{"compound": "Li2CdI4", "space_group": "P-42m", "system": "+2.4% biaxial strain in the (001) plane, other dimensions held", "method": "r²SCAN+D3(BJ)-ATM", "E(ε) − E(0) [meV atom⁻¹]": 3.421, "half-trace of the in-plane stress tensor (compression negative) [GPa]": 0.593}
{"compound": "KTe2Y", "space_group": "R-3m, rhombohedral", "system": "free holes", "method": "HSE06 + spin-orbit coupling", "(S²σ/τ)_max at T = 300 K [×10¹⁰ W/(m K² s)]": 3.6, "(S²σ/τ)_max at T = 600 K [×10¹⁰ W/(m K² s)]": 9.6, "(S²σ/τ)_max at T = 900 K [×10¹⁰ W/(m K² s)]": 16}
{"compound": "LaO20Zr9", "space_group": "P1, triclinic", "method": "r²SCAN shifted to the HSE06 gap", "refractive index at 589 nm in a direction 38° from the a axis": 2.16, "n (λ = 589 nm, E at 23° to c)": 2.22, "n (λ = 589 nm, E at 43° to b)": 2.45}
{"compound": "LaO4V", "space_group": "I41/a, tetragonal", "method": "HSE06", "calculated E_gap [eV]": 4.68, "observed": "LaO4V (monoclinic monazite, P21/c): band gap = 3.5 eV (powder)"}
{"compound": "C12H20Cl2ORuS", "space_group": "P-1, triclinic", "method": "r²SCAN+rVV10", "EFG tensor eigenvalue Vzz for Ru [×10²¹ V/m²]": 8.46, "quadrupole asymmetry parameter for ruthenium": 0.13, "size of the Ru NMR quadrupolar coupling CQ [MHz]": 94.1, "frequency of the uppermost Ru NQR line [MHz]": 28.1, "EFG tensor eigenvalue Vzz for O [×10²¹ V/m²]": 15.4, "quadrupole asymmetry parameter for oxygen": 0.10}
{"compound": "Ga3GeSc4", "space_group": "Pmm2, orthorhombic", "method": "r2SCAN", "d ln M/d ln V": 1.32, "K [GPa]": 86.8}
{"compound": "Ba4KOSb3", "space_group": "I4/mcm, tetragonal", "system": "at 300 kelvin", "method": "r²SCAN+rVV10", "lattice thermal conductivity along the a axis [W/(m K)]": 1.3, "κL along b [W/(m K)]": 1.3, "κL,c [W/(m K)]": 1.5}
{"compound": "InAlP2", "space_group": "I-42d", "system": "+1.5% biaxial strain in the (001) plane", "method": "GFN1-xTB (tight binding)", "lowest optical phonon frequency at Γ (imaginary shown as negative) [1/cm]": 72.13}
{"compound": "GeIn2Se", "space_group": "I-42d, tetragonal", "system": "N dopant on a Ge site (NGe), in the growth limit that most favours this defect", "method": "r²SCAN+rVV10 with HSE06 band edges", "remark": "further charges may be stable", "E_f(q = +1, EF = E_VBM) [eV]": 1.08, "E_f(q = 0, EF = E_VBM) [eV]": 1.56}
{"compound": "AsCaNNi", "space_group": "P4/nmm, tetragonal", "method": "PBEsol", "lowest optical phonon frequency at Γ (imaginary shown as negative) [1/cm]": 129.8, "phonon-induced electrical resistivity parallel to the basal plane at 300 K [μΩ cm]": 29.10, "c-axis ρe-ph at 300 K [μΩ cm]": 111.5, "λep": 0.332, "mean free path of electrons at 300 K [nm]": 5.020}
{"compound": "Cs2NaTi3F12", "space_group": "R-3m", "method": "r²SCAN+U", "electron density-of-states effective mass [m0]": 5.3, "NC (300 K) [cm^-3]": 3.1e+20, "energy distance to the next-lowest conduction band with the same spin orientation [eV]": 0.04, "exchange splitting between the conduction band minima of the two spin channels [eV]": 0.67, "hole effective mass mp* [m0]": 11, "hole density-of-states effective mass [m0]": 7.3}
{"compound": "Cu3Si2Y", "space_group": "C2/m, monoclinic", "method": "r2SCAN", "spectral reflectance R(λ) at 450 nm [%]": 42, "spectral reflectance R(λ) at 550 nm [%]": 43, "spectral reflectance R(λ) at 633 nm [%]": 45, "spectral reflectance R(λ) at 650 nm [%]": 47}